Calculated properties

Formula & Symmetry & System & lab value & Method & Remark & Result \\
\hline
Hf2Sn & - & (001) film, about 14 Å thick & - & WC & - & near-Fermi-level density of states (DOS, window half-width ≈ 0.2 eV) 1.192 states/eV per atom \\
hexagonal In1 Pt5 & No. 189 & -0.8% biaxial strain in the (0001) plane & - & vdW-DF-cx & - & near-Fermi-level density of states (DOS, window half-width ≈ 0.2 eV) 1.094 states/eV per atom; energy relative to the unstrained structure 2.006 meV atom⁻¹; ⟨σ_∥⟩ (tension positive) -2.535 GPa \\
monoclinic Ta7 W3 & No. 12 & - & - & r²SCAN & - & near-Fermi-level density of states (DOS, window half-width ≈ 0.2 eV) 0.923 states/eV per atom \\
Sc2WBiO8 & Cmmm & (010) surface, 6.9 Å film & - & TASK & - & near-Fermi-level density of states (DOS, window half-width ≈ 0.2 eV) 0.135 states/eV per atom \\
Al1 Zn1 Zr2 & - & slab cut parallel to the (100) plane, about 11 Å thick ({110} on the underlying tetragonal axes), with In for the outermost Al & - & HSE & - & near-Fermi-level density of states (DOS, window half-width ≈ 0.2 eV) 0.664 states/eV per atom \\
Hf2IrCo3 & R-3m & - & - & WC & - & near-Fermi-level density of states (DOS, window half-width ≈ 0.2 eV) 1.135 states/eV per atom; electron spin polarization in an energy window around E_F -30.22 %; highest spin magnetic moment among all atomic sites 1.012 μ_B \\
Ta2Ag & I4/mmm & - & - & BEEF-vdW & - & near-Fermi-level density of states (DOS, window half-width ≈ 0.2 eV) 0.636 states/eV per atom; average electron speed at the Fermi level 5.269 10⁵ m/s \\
orthorhombic C1 Hf3 Si1 & No. 63 & -1.6% biaxial strain in the (001) plane & - & BLYP & - & near-Fermi-level density of states (DOS, window half-width ≈ 0.2 eV) 0.547 states/eV per atom \\
C2 Ta1 W1 & - & slab cut parallel to the (11-20) plane, about 7 Å thick, with Nb for the outermost Ta & - & GGA-PBEsol & - & near-Fermi-level density of states (DOS, window half-width ≈ 0.2 eV) 0.583 states/eV per atom \\
InGaPSb & R3m & +3.6% uniaxial strain along [0001], other dimensions held & - & r²SCAN & - & near-Fermi-level density of states (DOS, window half-width ≈ 0.2 eV) 0.070 states/eV per atom; energy relative to the unstrained structure 12.54 meV atom⁻¹; uniaxial stress (tension positive) 3.928 GPa \\
orthorhombic B2 C1 Y1 & No. 55 & (010)-oriented surface, 10.2 Å film & - & r²SCAN & - & near-Fermi-level density of states (DOS, window half-width ≈ 0.2 eV) 0.241 states/eV per atom \\
RuAl3 & P63/mmc & +2% biaxial strain in the (11-20) plane, other dimensions held & - & r²SCAN+rVV10 & - & near-Fermi-level density of states (DOS, window half-width ≈ 0.2 eV) 0.246 states/eV per atom \\
rhombohedral C3 Mo2 Zr2 & No. 166 & - & - & r²SCAN & - & near-Fermi-level density of states (DOS, window half-width ≈ 0.2 eV) 0.363 states/eV per atom \\
C54 TiGe2 & Fddd & +2% uniaxial strain along [100] & - & HSE & - & near-Fermi-level density of states (DOS, window half-width ≈ 0.2 eV) 0.269 states/eV per atom; energy relative to the unstrained structure 3.880 meV atom⁻¹; uniaxial stress (tension positive) 4.042 GPa \\
tetragonal Au6 La1 Si2 & No. 123 & - & - & SCAN+rVV10 & doubtful: it relaxed to a cell whose proportions differ from the given one's by over 8% & near-Fermi-level density of states (DOS, window half-width ≈ 0.2 eV) 0.337 states/eV per atom \\
tetragonal Mn4 Ni1 Pt3 & No. 123 & on the lattice of Mn4Co3Ni & - & HSE & - & near-Fermi-level density of states (DOS, window half-width ≈ 0.2 eV) 0.224 states/eV per atom; electron spin polarization in an energy window around E_F 7.36 %; highest spin magnetic moment among all atomic sites 4.244 μ_B \\
hexagonal Se2 Te2 V1 W1 & No. 187 & - & - & rev-vdW-DF2 & - & near-Fermi-level density of states (DOS, window half-width ≈ 0.2 eV) 0.364 states/eV per atom; electron spin polarization in an energy window around E_F -7.37 %; highest spin magnetic moment among all atomic sites 0.798 μ_B \\
orthorhombic Cr1 Si6 V2 & No. 21 & +2% biaxial strain in the (100) plane & - & GGA-PBEsol & - & near-Fermi-level density of states (DOS, window half-width ≈ 0.2 eV) 0.626 states/eV per atom; energy relative to the unstrained structure 13.85 meV atom⁻¹; ⟨σ_∥⟩ (tension positive) 8.815 GPa \\
tetragonal Ti1 V1 & No. 129 & (001)-oriented surface, 6.4 Å film & - & GGA-PBEsol & - & near-Fermi-level density of states (DOS, window half-width ≈ 0.2 eV) 1.166 states/eV per atom \\
rhombohedral La1 Mg1 Pd2 & No. 166 & - & - & optB88-vdW & - & near-Fermi-level density of states (DOS, window half-width ≈ 0.2 eV) 0.454 states/eV per atom; average electron speed at the Fermi level 5.165 10⁵ m/s \\
WMoSi2 & P4mm & - & - & r²SCAN & - & near-Fermi-level density of states (DOS, window half-width ≈ 0.2 eV) 0.304 states/eV per atom; average electron speed at the Fermi level 4.423 10⁵ m/s; orientationally averaged unscreened plasma frequency 3.516 eV; unscreened plasma energy in the basal plane 3.636 eV; unscreened plasma frequency along c 3.262 eV; (ρλ)_avg over directions 21.20 10⁻¹⁶ Ω m² \\
tetragonal Mo1 Rh3 Ti4 & No. 123 & - & - & LDA & - & near-Fermi-level density of states (DOS, window half-width ≈ 0.2 eV) 0.878 states/eV per atom \\
hexagonal Cr1 Ni2 & No. 194 & - & - & r²SCAN & - & near-Fermi-level density of states (DOS, window half-width ≈ 0.2 eV) 1.130 states/eV per atom \\
cubic Ag2 Sr1 Y1 & No. 225 & on the lattice of SrMg2Y & - & GGA-PBEsol & - & near-Fermi-level density of states (DOS, window half-width ≈ 0.2 eV) 0.896 states/eV per atom; average electron speed at the Fermi level 4.773 10⁵ m/s; orientationally averaged unscreened plasma frequency 4.685 eV; (ρλ)_avg over directions 12.50 10⁻¹⁶ Ω m² \\
cubic Rh2 Ti1 Zn1 & No. 225 & - & - & r²SCAN & - & near-Fermi-level density of states (DOS, window half-width ≈ 0.2 eV) 0.140 states/eV per atom; orientationally averaged unscreened plasma frequency 2.410 eV; (ρλ)_avg over directions 46.22 10⁻¹⁶ Ω m² \\
ScIrGa2 & Cmcm & at 4.5 GPa & - & optB88-vdW & - & near-Fermi-level density of states (DOS, window half-width ≈ 0.2 eV) 0.602 states/eV per atom \\
hexagonal tungsten monohydride & No. 194 & -3% biaxial strain in the (0001) plane & - & HSE & - & near-Fermi-level density of states (DOS, window half-width ≈ 0.2 eV) 0.284 states/eV per atom; average electron speed at the Fermi level 5.021 10⁵ m/s; energy relative to the unstrained structure 32.98 meV atom⁻¹; ⟨σ_∥⟩ (tension positive) -21.52 GPa \\
hexagonal Ca2 Cu1 P2 Pd1 & No. 187 & - & - & r²SCAN & - & near-Fermi-level density of states (DOS, window half-width ≈ 0.2 eV) 0.210 states/eV per atom \\
cubic Co2 Pb1 Sc1 & No. 225 & - & - & r²SCAN & - & near-Fermi-level density of states (DOS, window half-width ≈ 0.2 eV) 0.757 states/eV per atom; average electron speed at the Fermi level 3.070 10⁵ m/s; electron spin polarization in an energy window around E_F -36.99 %; highest spin magnetic moment among all atomic sites 1.118 μ_B \\
tetragonal Sc1 Zn2 Zr1 & No. 123 & - & - & r²SCAN+SOC & - & near-Fermi-level density of states (DOS, window half-width ≈ 0.2 eV) 0.798 states/eV per atom; average electron speed at the Fermi level 2.716 10⁵ m/s \\
L12-ordered CrPt3 & - & -1.5% biaxial strain in the (001) plane & unstrained CrPt3 (Pm-3m): ordered moment = 2.88 μB (for Cr, polarized neutron diffraction) & WC & - & near-Fermi-level density of states (DOS, window half-width ≈ 0.2 eV) 1.208 states/eV per atom; electron spin polarization in an energy window around E_F 57.58 %; highest spin magnetic moment among all atomic sites 2.660 μ_B \\
rhombohedral As1 Cd1 P1 Sn1 & No. 160 & - & - & r²SCAN & - & near-Fermi-level density of states (DOS, window half-width ≈ 0.2 eV) 0.057 states/eV per atom \\